{"formula": "N2SiSr", "sg": "No. 14", "xc": "the RPA on the volume (on r²SCAN's orbitals)", "equilibrium volume V_0 within the random phase approximation (RPA) [Å^3/atom]": 13.68, "expt.": "volume 13.81 Å³/atom (diffraction)"}
{"formula": "Pd6ScSn", "sg": "No. 123", "xc": "r²SCAN", "bulk modulus B_0 [GPa]": 164}